Calculated properties

- Hg2GeS4 (I-4, tetragonal): DFT-r2SCAN V/N 24.0 Å3/atom
- KOsNBr4 (P4/nmm): DFT-PBE V/N 38.3 Å3/atom
- Zr5TiO2 (P2221): DFT-PBEsol V/N 16.7 Å3/atom
- BaPd (Cmcm, orthorhombic): DFT (LDA) V/N 28.1 Å3/atom
- SrHgSiS4 (Ama2, orthorhombic): r2SCAN+rVV10 V/N 23.8 Å3/atom
- Ca2ZnN2 (I4/mmm, tetragonal): PET-OMat-S (machine-learned potential) V/N 16.4 Å3/atom; vs observed: volume 16.26 Å³/atom (diffraction)
- Ga2AlSb3 (Imm2, orthorhombic): DFT-PBEsol V/N 28.8 Å3/atom
- RbKO (R-3m, rhombohedral): vdW-DF3-opt2 V/N 25.6 Å3/atom